First-principles data

Ba₂InO₂N (Cmc2₁, #36) was studied in r2SCAN+rVV10, where its mean atomic volume equals 21.5 Å3/atom.

Within PBE+U, Rb₂MnFeF₆ (P4/mmm, #123) is found to have an enthalpy of formation of -2.91 eV per atom.

Within r2SCAN, Mg3Sb2 (P-3m1) is found to have a crystal density of 4.01 g/cm^3, a decomposition energy (negative if stable) of 21 meV/atom and a crystal binding energy relative to isolated atoms of 2.54 eV per atom. In experiments on it, the density is 4.088 g/cm³ (298 K).

Lu₆Ni₂Sn (Immm, #71) was studied in PBE, where its enthalpy of formation equals -0.42 eV per atom.

Within r2SCAN+rVV10, from the optical spectrum, W2O2BrCl3 (Cm) is found to have a Drude plasma energy ħω_p of 3.56 eV.

Within r2SCAN+rVV10, for the best-conducting or the mean polarisation, RbHfSe₂ (R-3m, #166) is found to have a photon energy at which the imaginary part of the interband dielectric function reaches 1 (highest-conductivity polarization or polarization average) of 2.01 eV and a lowest plasmon energy for the most conductive or the average polarisation of 1.65 eV.

α2-Ti₃Al was studied in PET-OMat-S (machine-learned potential), where its enthalpy of formation equals -0.28 eV per atom. Experimentally, it has a formation enthalpy of -23.5 kcal/mol (298 K).

Li₂CuSn (F-43m, #216) was studied in PBEsol, where its C44 equals 59.59 GPa, its Hill-averaged Poisson ratio equals 0.240, its isotropic aggregate VP equals 4.469 km s⁻¹, its transverse elastic wave velocity in the polycrystal equals 2.612 km s⁻¹ and its Debye temperature ΘD from the average sound velocity equals 349.9 K.

HgF₂ (P-62m, #189) was studied in the Bethe-Salpeter equation (on r2SCAN's bands), where its lowest singlet exciton binding energy from the Bethe–Salpeter equation equals 0.271 eV.

Within r2SCAN+rVV10, BeHF (Cmcm, #63) is found to have an exfoliation energy of 8.9 meV/Å^2.

ScRu₂Sb (Fm-3m, #225) was studied in r2SCAN+rVV10, where its total magnetic moment per atom equals 0.00 μB/atom.

PrPd2Hg4Tl3 (I4/mmm) was studied in PBEsol, Reuss's bound at 300 K, where its BR (300 K, PBEsol) equals 62.1 GPa.

Within r2SCAN, ZrHg (P4/mmm, #123) is found to have an enthalpy of formation of -0.24 eV per atom.

Within r2SCAN+D4, Zr2Te3 (P3m1) is found to have a total magnetic moment per atom of 0.00 μB/atom.

Ti₂PbCBi₂ (P6₃/mmc, #194) was studied in r2SCAN, where its total magnetic moment per atom equals 0.00 μB/atom.

Within vdW-DF, antifluorite Li₂Te (Fm-3m, #225) (+1.2% uniaxial strain along [111]) is found to have a mean atomic volume of 24.7 Å3/atom. As measured, unstrained Li2Te (Fm-3m) has a volume of 22.93 Å³/atom (diffraction).

Within PET-OMAD-S+D3(BJ) (machine-learned potential), a sheet of gamma-In2S3 (P-3m1) (2 layers) is found to have a cleavage energy Ecl of 0.54 J/m².

MoTcO4Cl2 (P21/m) was studied in r2SCAN+rVV10, where its crystal density equals 3.26 g/cm^3, its decomposition energy (negative if stable) equals 34 meV/atom and its crystal binding energy relative to isolated atoms equals 4.99 eV per atom.

Os₂PtBe (P4mm, #99) was studied in r2SCAN, where its TDDFT reflectance at 58.4 nm equals 31.6 %, its TDDFT reflectance at 30.4 nm equals 1.7 %, its attenuation length at a wavelength of 58.4 nm from time-dependent DFT equals 4.4 nm and its attenuation length at a wavelength of 30.4 nm from time-dependent DFT equals 17.2 nm.

Na3RhSi (P4/nmm) was studied in r2SCAN, where its ⟨σ_abs⟩/V over the 700–1350 nm band for a small sphere in H₂O equals 9.0 μm² per μm³ and its ⟨σ_abs⟩/V over the 400–700 nm band for a small sphere in H₂O equals 48.8 μm² per μm³.

Ti₂ZrC₃ (P-3m1, #164) was studied in rev-vdW-DF2, where its N(E) within ~0.2 eV of EF equals 0.150 states/eV per atom.

Within HSE06, GaSe (R3m, #160) is found to have an enthalpy of formation of -0.70 eV per atom. In the lab, GaSe (phase not stated) shows a formation enthalpy of -38 kcal/mol (298 K).

Within r2SCAN, DyNiGe₂ (Cmcm, #63) is found to have a crystal density of 8.72 g/cm^3, a decomposition energy (negative if stable) of -16 meV/atom and a N(EF) of 0.38 per eV per atom.

TiSn₃S₄Te₄ (R3m, #160) (-2.4% biaxial strain in the (0001) plane) was studied in PBEsol, where its a equals 7.631 angstrom, its cell length c equals 19.02 angstrom, its crystal density equals 5.415 g/cm^3, its ⟨dNN⟩ equals 2.607 angstrom, its minimum first-shell distance around Sn equals 2.569 angstrom and its maximum first-shell Sn–neighbour separation r_max equals 2.626 angstrom.

Within PBE, zinc-blende CdTe (F-43m) (-1% uniaxial strain along [111]) is found to have a hole effective mass mh* harmonically averaged over directions of 0.159 m_0. In experiments on unstrained CdTe (F-43m), the hole mass is 0.72 mₑ (of the heavy hole).

Within isotropic Eliashberg theory in PBEsol, PdAlO₂ (R-3m, #166) is found to have an isotropic Eliashberg Tc of 0.0 K.

CaNiN (P4₂/mmc, #131) was studied in r2SCAN, where its mean atomic volume equals 14.6 Å3/atom. Experiment gives CaNiN (P42/mmc) a volume of 14.98 Å³/atom (diffraction).

Within r2SCAN+D4, PH₂F₃ (R3, #146) is found to have a crystal density of 1.87 g/cm^3.

RbMgAlF₆ (Imma, #74) was studied in r2SCAN, where its crystal density equals 3.37 g/cm^3, its decomposition energy (negative if stable) equals -20 meV/atom and its crystal binding energy relative to isolated atoms equals 4.99 eV per atom.

Within PBE, MoSiAs (P4/nmm) is found to have a mean atomic volume of 15.6 Å3/atom.

Within r2SCAN+rVV10, Tl4HgI2Cl4 (P4/mnc) is found to have a crystal density of 6.95 g/cm^3 and a crystal binding energy relative to isolated atoms of 2.61 eV per atom.

Within r2SCAN, KIn(CO₃)₂ (Pbcn, #60) is found to have an ε(0) of 7.3.